First-principles data

PBEsol predicts that BiYK2Se3S (Pm, no. 6) has a calculated bandgap of 1.94 eV.

HSE06 gives BeLi2Si4C8 (Imm2, no. 44) a calculated bandgap of 2.89 eV.

PBEsol+DMFT gives B19 TiAu (Pmma) a calculated bandgap of 0.00 eV.

HSE06 gives LaGeSbO6 (P312, no. 149) a calculated bandgap of 5.57 eV.

PBEsol gives MgZn2S2Se (I-4m2) (+0.75% shear strain between [110] and [001]) a calculated bandgap of 1.93 eV.

optB88-vdW predicts that the gold silver fluoride AuAgF6 (R-3, no. 148) has a calculated bandgap of 0.58 eV.

HSE06 predicts that IrLaSiP (P4/nmm, no. 129) has a calculated bandgap of 0.00 eV.

r2SCAN gives the scandium zirconium nitride Sc3Zr4N8 (C2/m, no. 12) a calculated bandgap of 0.00 eV.

HSE06 gives Y4BBr6 (C2/c, no. 15) a calculated bandgap of 0.00 eV.

r2SCAN predicts that the strontium samarium silicide SrSm3Si4 (Cmcm, no. 63) (remark: 4f levels left out) has a calculated bandgap of 0.00 eV.

r2SCAN+rVV10 gives the (110) facet of manganese cobalt oxide MnCoO4 (Imma, no. 74) (8.0 Å thick) (remark: doubtful: the run may have ended in a false, metastable or unconverged electronic or spin state) a calculated bandgap of 0.18 eV.

HSE06 gives Nb3I7Br (Cm, no. 8) a calculated bandgap of 0.91 eV.

r2SCAN predicts that Zr2BiP (P63/mmc) has a calculated bandgap of 0.00 eV.

r2SCAN gives GaLaB2O6 (R-3, no. 148) (in the unit cell of YGaB2O6) a calculated bandgap of 5.51 eV.

HSE12s gives HfZrV2Se8 (C2/m) a calculated bandgap of 0.00 eV.

BEEF-vdW gives the lithium rhenium chloride LiReCl6 (C2/m, no. 12) a calculated bandgap of 0.00 eV.

HSE06 gives Cs2LiCeI6 (Fm-3m) a calculated bandgap of 4.04 eV.

r2SCANh predicts that HoTa3O9 (P21/m) (remark: 4f levels left out) has a calculated bandgap of 4.78 eV.

mTASK gives Mg2BeSeTe2 (Imm2, no. 44) a calculated bandgap of 3.53 eV.

Experimentally, BaBi2Nb2O9 (tetragonal, I4/mmm) has a band gap of 3.3 eV. HSE06 predicts that the barium bismuth niobium oxide BaBi2Nb2O9 (Cmc21, no. 36) has a calculated bandgap of 3.63 eV.

HSE06 gives Mg4Sb2O9 (P-1, no. 2) a calculated bandgap of 4.22 eV.

HSE06 gives the barium yttrium aluminum oxide Ba6Y2Al4O15 (P2/c, no. 13) a calculated bandgap of 5.55 eV.

In experiments on Be3N2 (Ia-3), the band gap is 3.8 eV (film, ellipsometry). HSE06 gives the beryllium nitride Be3N2 (P63/mmc, no. 194) a calculated bandgap of 4.64 eV.

As measured, Mg2SiO4 (forsterite, Pnma) has a band gap of 8.8 eV. HSE06 predicts that Mg2SiO4 (Fd-3m) has a calculated bandgap of 6.98 eV.

In the lab, MgAl2S4 (Pnma) shows a band gap of 4.14 eV (single crystal, 300 K, optical energy gap). B3LYP predicts that MgAl2S4 (I-4) has a calculated bandgap of 4.99 eV.

an optimally tuned hybrid with spin-orbit coupling gives Ba6Al4B14O33 (P-1, no. 2) (structure relaxed at the r²SCAN level) a calculated bandgap of 8.09 eV.

HSE06 predicts that the zinc beryllium nitride ZnBe5N4 (Pmmn, no. 59) has a calculated bandgap of 2.97 eV.

Experimentally, MoCaO4 (I41/a) has a band gap of 3.87 eV (powder, optical band gap). B3LYP predicts that powellite (MoCaO4) (structure relaxed at the r²SCAN level) has a calculated bandgap of 5.21 eV.

HSE06 gives a chemically disordered alloy of Bi2O2Te0.625Se0.375 (I4/mmm, no. 139) (remark: The cell didn't keep the structure that is given, since the atoms of one kind of site moved 0.09 Å together, so its values are those of a distorted form) a calculated bandgap of 0.75 eV.

PBEsol gives Al2InNAs2 (Cm, no. 8) (P = 12 GPa) a calculated bandgap of 0.00 eV.

G0W0 with spin-orbit coupling predicts that the gallium hafnium selenide GaHfSe3 (R-3, no. 148) has a calculated bandgap of 1.27 eV.

r2SCAN predicts that the copper indium iron sulfide Cu3In2FeS6 (C2, no. 5) (remark: not the ground state) has a calculated bandgap of 0.00 eV.